| Formula | Space group | System | Method | Remark | Result | experimental value |
|---|---|---|---|---|---|---|
| trigonal C₇H₈MnO₇ | No. 154 | - | r²SCAN+rVV10 | - | electron effective mass in the ab plane 24 m₀ | - |
| P63/mmc Ti3Al(0001) on Fd-3m CoCr2O4(111) | - | - | r²SCAN+rVV10 | this method failed a lab check: work of separation | ideal work of separation (W_sep) 3.99 J m-2 | - |
| tetragonal NiBa₂N₂ | No. 139 | - | r²SCAN | doubtful | enthalpy of formation -0.65 eV/atom | - |
| AuGeSb | P3m1 | on the lattice of AuGeAs | r²SCAN | - | lowest ω_opt(Γ) (< 0 if imaginary) 131.1 cm⁻¹ | - |
| Ca2RuO4 | Pbca | - | r²SCAN | - | EFG tensor eigenvalue Vzz for Ca 2.73 ×10²¹ V/m²; EFG asymmetry (Ca) 0.81; modulus of the calcium nuclear quadrupole coupling e²Qq/h 2.69 MHz; Ca NQR frequency ν_NQR (highest line) 0.535 MHz; EFG tensor eigenvalue Vzz for Ru 9.51 ×10²¹ V/m²; EFG asymmetry (Ru) 0.10 | - |
| rhombohedral ordered Zn₀.₂₅Cd₀.₇₅O₂ | No. 148 | - | r²SCAN | - | CBM effective mass 1.40 m₀ | - |
| monoclinic Bi₂Co₂TiHf | No. 6 | - | r²SCAN | - | volume 18.7 Å³ per atom | - |
| tetragonal Zr₆Ba₂BBr₁₇ | No. 87 | - | r²SCAN+rVV10 | - | mean Bader atomic volume of barium 28.7 Å3; mean Bader atomic volume of zirconium 14.0 Å3; mean Bader atomic volume of boron 17.2 Å3; mean Bader atomic volume of bromine 34.5 Å3 | - |
| monoclinic Fe₆BaAs₄O₂₀ | No. 6 | - | r²SCAN+U | the magnetic order is undecided | net magnetic moment μ 0.32 μB/atom | - |
| TaPd3Au | C2/m | - | r²SCAN | - | average interband contribution to Im(ε) in the 800–2500 nm range 36 | - |
| tetragonal Cu₂Bi₂O₂TeS(100) slab | No. 99 | top layer BiCuOS, then BiCuOTe, from the bulk band edges | r²SCAN | - | surface ionization potential (IP) 4.10 eV | - |
| La0.5Bi0.5Al0.5Sc0.5O3/KNbO3 on KNbO3(001) | - | - | a dielectric-dependent hybrid + spin-orbit coupling | - | valence band discontinuity ΔEv (positive if higher in La₀.₅Bi₀.₅Al₀.₅Sc₀.₅O₃) 0.548 eV; calculated band gap of La₀.₅Bi₀.₅Al₀.₅Sc₀.₅O₃ 3.943 eV; calculated band gap of KNbO₃ 2.889 eV | - |
| orthorhombic Al₅Ti | No. 65 | - | r²SCAN | - | smallest aluminum–aluminum separation d_min 2.76 angstrom; minimum titanium–aluminum bond distance d_min 2.76 angstrom | - |
| LiRu2B2 | P4/mbm | - | HSE | - | volume 9.4 Å³ per atom | - |
| hexagonal Pt₃Mg₂Y₃ | No. 193 | - | r²SCAN | metallic, and in good metals electrons carry most of the heat | Pugh's ductility index (B/G) 2.90; speed of longitudinal sound waves 3.69 km s⁻¹; transverse sound velocity 1.79 km s⁻¹; Debye-averaged speed of sound 2.02 km s⁻¹; Debye temperature TD 215 K; minimum lattice thermal conductivity 0.52 W m⁻¹ K⁻¹ | - |
| monoclinic TiZrThO₆(010) slab | No. 8 | d_slab = 7.8 Å | r²SCAN | - | surface electron affinity (EA) 2.69 eV | - |
| monoclinic NpPdSrSe₃ | No. 11 | - | r²SCAN+rVV10 | - | μ_0M_s 0.26 T; degree of spin polarisation at the Fermi energy 54 % | - |
| orthorhombic titanium monotelluride | No. 62 | - | HSE | - | calculated smallest valence-to-conduction band separation at the same k-point 0.18 eV | - |
| Co5InAl4 | P4/mmm | (110) surface, 8.0 Å film | HSE | - | density of states within about 0.2 eV of the Fermi energy 0.335 states/eV per atom | - |
| tetragonal Ca₂Ga₂SiO₈H₂ | No. 121 | electron carriers | r²SCAN + spin-orbit coupling | - | Seebeck coefficient at 300 K and a carrier concentration of 1e+18 cm⁻³ -394 uV/K; Seebeck coefficient at 300 K and a carrier concentration of 1e+19 cm⁻³ -204 uV/K; Seebeck coefficient at 300 K and a carrier concentration of 1e+20 cm⁻³ -64 uV/K | - |
| trigonal SnPb₂Rb₃Cl₉ | No. 164 | - | r²SCAN+rVV10 | - | EFG tensor eigenvalue Vzz for Pb 2.21 ×10²¹ V/m²; EFG asymmetry (Pb) 0.00; EFG tensor eigenvalue Vzz for Sn -1.61 ×10²¹ V/m²; EFG asymmetry (Sn) 0.00 | - |
| Na2U2HfSe6 | C2/m | - | r²SCAN+rVV10 | - | U magnetic moment 2.56 Bohr magnetons; Hf magnetic moment 0.14 Bohr magnetons | - |
| monoclinic BiAuBaS₃ | No. 11 | - | MACE-MPA-0 (machine-learned potential) | without LO-TO splitting | highest-frequency Γ mode without LO–TO splitting 270 cm⁻¹ | - |
| trigonal Mg₂BaP₂O₈(10-11) slab | No. 147 | d_slab = 4.0 Å | HISS | - | surface ionization potential (IP) 8.21 eV | - |
| cubic HfCaF₆ | No. 225 | - | r²SCAN | - | incompressibility 62 GPa | - |
| tetragonal dinickel boride | No. 140 | - | r²SCAN | - | volume 8.5 Å³ per atom | volume 8.82 Å³/atom (diffraction) |
| cubic YGd₃O₆(111) slab | No. 206 | - | r²SCAN+rVV10 | - | surface ionization potential (IP) 5.47 eV | - |
| rhombohedral BiLa₃O₆ | No. 148 | - | r²SCAN | - | shear modulus μ 40.7 GPa; Young's modulus (Y) 110 GPa; Poisson's coefficient ν 0.35; ρ 6.61 g cm⁻³; incompressibility K 120 GPa; universal anisotropy index A^U 0.30 | - |
| orthorhombic CrAlFe₂O₆ | No. 33 | - | r²SCAN+U | - | ρ 4.67 g cm⁻³; decomposition energy (negative if stable) 17 meV/atom | - |
| Pna2₁ MgGeN₂(010) with an I4₁/amd TiO₂(112) overlayer | - | - | r²SCAN+rVV10 with HSE06 band edges | - | valence band discontinuity ΔEv (positive if higher in TiO₂) -0.60 eV; conduction band discontinuity ΔEc (positive if higher in TiO₂) -1.17 eV | - |
| orthorhombic AgCsF₂ | No. 63 | - | HSE | - | calculated smallest valence-to-conduction band separation at the same k-point 3.91 eV; calculated Eg^SOC 3.17 eV | - |
| hexagonal Al₉Co₂La | No. 191 | - | r²SCAN | - | real permittivity ε′ at 633 nm -2.4; imaginary part of the relative permittivity at 633 nm 33 | - |